Calculated properties

r²SCAN+rVV10 predicts that C18H12ClCu2N4O2 (Ama2) has a magnetization M of 0.03 Bohr magnetons per atom.
DFT (r2SCAN) gives SnGeO4 (P21/c) a magnetization M of 0.00 Bohr magnetons per atom.
DFT (r2SCAN) gives tetragonal MoSi₄W₁₉ (No. 123) a magnetization M of 0.00 Bohr magnetons per atom.
r²SCAN+rVV10 predicts that hexagonal BrCeClH (No. 186) has a magnetization M of 0.00 Bohr magnetons per atom.
DFT (r2SCAN) gives Y3W2SbO12 (Pc) a magnetization M of 0.00 Bohr magnetons per atom.
optB86b-vdW predicts that rhombohedral AsBiSe₂Te (No. 160) has a magnetization M of 0.00 Bohr magnetons per atom.
DFT (PBEsol) predicts that tetragonal Co₃Cu₅NiPt (No. 99) (remark: doubtful) has a magnetization M of 0.53 Bohr magnetons per atom.
DFT (PBEsol) gives orthorhombic O₁₂V₂W₃ (No. 60) a magnetization M of 0.24 Bohr magnetons per atom.
r²SCAN+rVV10 predicts that monoclinic Cl₈NaNpTl₂ (No. 10) has a magnetization M of 0.17 Bohr magnetons per atom.
r²SCAN+rVV10 gives cubic Ca₃Cl₁₂Cs₄In (No. 229) a magnetization M of 0.00 Bohr magnetons per atom.
r²SCAN+U gives orthorhombic NiO₅Sr₄ (No. 59) a magnetization M of 0.00 Bohr magnetons per atom.
DFT (r2SCAN) gives trigonal Fe₂RuTe₆ (No. 162) a magnetization M of 0.00 Bohr magnetons per atom.
DFT (r2SCAN) predicts that tetragonal K₃NiO₂ (No. 92) has a magnetization M of 0.17 Bohr magnetons per atom.
DFT (r2SCAN) gives tetragonal As₂La₂O₂TiZn (No. 115) a magnetization M of 0.00 Bohr magnetons per atom.
DFT (PBEsol) predicts that tetragonal Al₃Co₂ (No. 139) (at 3 GPa) has a magnetization M of 0.19 Bohr magnetons per atom.
DFT-LDA gives rhombohedral Co₃Hf₂Mn (No. 166) (-1% biaxial strain in the (0001) plane) a magnetization M of 0.28 Bohr magnetons per atom.
DFT (r2SCAN) predicts that tetragonal KNa₂NiO₂ (No. 139) has a magnetization M of 0.00 Bohr magnetons per atom.
DFT (r2SCAN) predicts that rhombohedral C₃ScTa₂ (No. 160) has a magnetization M of 0.00 Bohr magnetons per atom.
DFT (PBEsol) gives hexagonal AgDySn (No. 186) (remark: 4f moments left out) a magnetization M of 0.00 Bohr magnetons per atom.
r²SCAN+U gives triclinic Mn₃O₆Ti (No. 1) a magnetization M of 1.30 Bohr magnetons per atom.
r²SCAN0 predicts that C15 Fe₂Zr (No. 227) has a magnetization M of 1.35 Bohr magnetons per atom. In experiments on it, the saturation moment per atom is 1.047 μB (4.2 K, saturation magnetization).
DFT (r2SCAN) predicts that orthorhombic Co₂Sc₃Si₂ (No. 57) has a magnetization M of 0.05 Bohr magnetons per atom.
DFT (r2SCAN) gives orthorhombic CrPa₂Si₂ (No. 55) a magnetization M of 0.00 Bohr magnetons per atom.
DFT (r2SCAN) gives tetragonal FeGaV (No. 107) a magnetization M of 0.22 Bohr magnetons per atom.
r²SCAN+rVV10 predicts that tetragonal BaCuFTe (No. 129) has a magnetization M of 0.00 Bohr magnetons per atom.
MS1 predicts that tetragonal Co₄NNi₄ (No. 139) (+3.6% uniaxial strain along [001]) has a magnetization M of 1.01 Bohr magnetons per atom.
r²SCAN+U+rVV10 gives trigonal Mn₂NiO₆ (No. 162) a magnetization M of 0.67 Bohr magnetons per atom.
DFT (PBEsol) gives rhombohedral MnNbO₃ (No. 167) (spins ferromagnetic) a magnetization M of 0.82 Bohr magnetons per atom.
r²SCAN+rVV10 predicts that trigonal CoS₆TiW₂ (No. 156) has a magnetization M of 0.00 Bohr magnetons per atom.
DFT (r2SCAN) predicts that tetragonal CoMn₂Ru (No. 123) has a magnetization M of 1.82 Bohr magnetons per atom.
HSE12 gives cubic AgCr₄NiTe₈ (No. 216) (remark: doubtful) a magnetization M of 0.74 Bohr magnetons per atom.
EV93 gives tetragonal MnNi₄Pd₄ (No. 139) a magnetization M of 0.85 Bohr magnetons per atom.